First-principles data

PBE predicts that ordered Ba₀.₅Sr₀.₅As [P2₁2₁2₁, No. 19] has a V/N of 35 A^3/atom. r²SCAN gives TiWAl₂ [P4/mmm, No. 123] a V/N of 16 A^3/atom. Experimentally, TiCu (P4/nmm) has a volume of 14.22 Å³/atom (diffraction). PBE predicts that B11 TiCu has a V/N of 14 A^3/atom. PBEsol gives Pb₂ZrTiO₆ [P4mm, No. 99] (-3% biaxial strain parallel to (001)) a V/N of 14 A^3/atom. r²SCAN+U gives BaGa2O4 [Ama2] a V/N of 16 A^3/atom. When Cs2PdC2 (P-3m1) is measured, the volume is 29.02 Å³/atom (diffraction). r²SCAN+rVV10 predicts that Cs₂PdC₂ [P-3m1, No. 164] has a V/N of 29 A^3/atom. r²SCAN predicts that TiNbAl₂ [I-4m2, No. 119] has a V/N of 16 A^3/atom. r²SCAN predicts that CsGeIO₆ [P312, No. 149] has a V/N of 17 A^3/atom.